Experiment gives ZnSiP2 (I-42d) a band gap of 2.07 eV (experimental pseudodirect gap quoted from Landolt-Börnstein). Within N12, chalcopyrite ZnSiP2 (I-42d) is found to have a computed width of the largest electronic gap close to EF of 1.495 eV and a computed HOMO-LUMO gap of 1.495 eV.

Within r2SCAN+rVV10, tetragonal Ba₈Bi₄O₃ (I4/mmm, No. 139) is found to have a lightness in the CIE L*a*b* color space of 58, an a* coordinate in CIELAB color space of -7, a b* of -2 and a C*ab of 7.